{"formula": "InRhZrLi", "sg": "F-43m, no. 216", "xc": "r2SCAN", "formation enthalpy [eV/atom]": -0.6}
{"formula": "VMoN2", "sg": "Imm2", "xc": "PBEsol", "formation enthalpy [eV/atom]": -1.0}
{"formula": "γ-chromium oxyhydroxide", "sg": "Cmc21, no. 36", "measured": "Cr2O3(H2O) (phase not stated): formation enthalpy -360 kcal/mol (298 K)", "xc": "r2SCAN+rVV10", "formation enthalpy [eV/atom]": -2.0}
{"formula": "molybdenum diphosphide (MoP2)", "sg": "P-6m2, no. 187", "xc": "r2SCAN", "formation enthalpy [eV/atom]": -0.6}
{"formula": "Mg2Y3N4Cl", "sg": "R-3m, no. 166", "xc": "r2SCAN", "formation enthalpy [eV/atom]": -1.7}
{"formula": "Ruddlesden-Popper cesium tetrachlorocadmate", "measured": "formation enthalpy -1326 kJ/mol, or -1.963 eV/atom (powder, 298.1 K, solution calorimetry)", "xc": "PET-OMat-S (machine-learned potential)", "formation enthalpy [eV/atom]": -1.8}
{"formula": "Co4ZrMg", "sg": "F-43m, no. 216", "xc": "PBE", "formation enthalpy [eV/atom]": -0.2}
{"formula": "K6Si2O7", "sg": "R-3", "xc": "PBEsol", "formation enthalpy [eV/atom]": -2.2}
{"formula": "RuCa", "sg": "P4/mmm, no. 123", "xc": "r2SCAN+rVV10", "formation enthalpy [eV/atom]": 0.5}
{"formula": "TaNbP2", "sg": "Imm2", "xc": "r2SCAN", "formation enthalpy [eV/atom]": -1.1}
{"formula": "In3NiMgLa", "sg": "Cmcm, no. 63", "xc": "r2SCAN", "formation enthalpy [eV/atom]": -0.5}
{"formula": "N2BrCl", "sg": "R3m", "xc": "r2SCAN+D4", "formation enthalpy [eV/atom]": 0.0}
{"formula": "La7Sn2Sb5", "sg": "I4/mmm", "xc": "r2SCAN+rVV10", "formation enthalpy [eV/atom]": -1.3}
{"formula": "BeSrSi2N4", "sg": "P-62c, no. 190", "xc": "r2SCAN", "formation enthalpy [eV/atom]": -1.4}
{"formula": "NOCl2", "sg": "P21, no. 4", "xc": "r2SCAN+D3", "formation enthalpy [eV/atom]": -0.1}
{"formula": "VNbB4", "sg": "Immm, no. 71", "xc": "r2SCAN", "formation enthalpy [eV/atom]": -0.7}
{"formula": "NiRhIn2", "sg": "Fm-3m", "xc": "r2SCAN", "formation enthalpy [eV/atom]": -0.3}
{"formula": "PtLi2P2", "sg": "P4/mbm, no. 127", "xc": "r2SCAN", "formation enthalpy [eV/atom]": -0.8}
{"formula": "Cu2MgGd", "sg": "Fm-3m, no. 225", "xc": "r2SCAN", "formation enthalpy [eV/atom]": -0.1}
{"formula": "Cs5CoCl5F3", "sg": "P4mm", "xc": "r2SCAN", "formation enthalpy [eV/atom]": -2.2}
{"formula": "Cu2KSb4", "sg": "C2/c, no. 15", "case": "spin polarisation off", "xc": "r2SCAN+rVV10", "formation enthalpy [eV/atom]": -0.1}
{"formula": "TiNbCN", "sg": "P3m1, no. 156", "xc": "PET-OMat-S (machine-learned potential)", "formation enthalpy [eV/atom]": -0.8}
{"formula": "Sc3PbSe4", "sg": "Pm-3m", "xc": "PET-OMAD-S (machine-learned potential)", "formation enthalpy [eV/atom]": -1.2}
{"formula": "InAg2Au", "sg": "P-3m1, no. 164", "xc": "r2SCAN", "formation enthalpy [eV/atom]": 0.0}
{"formula": "Ir6Lu5Ge6", "sg": "Im-3m, no. 229", "xc": "r2SCAN", "formation enthalpy [eV/atom]": -0.9}
{"formula": "RuPuB2", "sg": "Pnma, no. 62", "xc": "PBE", "formation enthalpy [eV/atom]": -0.4}
{"formula": "MoScB4", "sg": "P6/mmm, no. 191", "xc": "r2SCAN", "formation enthalpy [eV/atom]": -0.7}
{"formula": "MnBa2SiN5", "sg": "Cc, no. 9", "xc": "r2SCAN", "formation enthalpy [eV/atom]": -0.7}
{"formula": "OsKCs2O6", "sg": "Fmm2, no. 42", "xc": "r2SCAN", "formation enthalpy [eV/atom]": -1.4}
{"formula": "AlAuCd2Te4", "sg": "I-42m, no. 121", "xc": "r2SCAN+rVV10", "formation enthalpy [eV/atom]": -0.4}
{"formula": "BiPbO2Cl", "sg": "I4mm, no. 107", "xc": "r2SCAN", "formation enthalpy [eV/atom]": -1.4}
{"formula": "CuRb2F6", "sg": "I4/mmm, no. 139", "xc": "PBE", "formation enthalpy [eV/atom]": -2.0}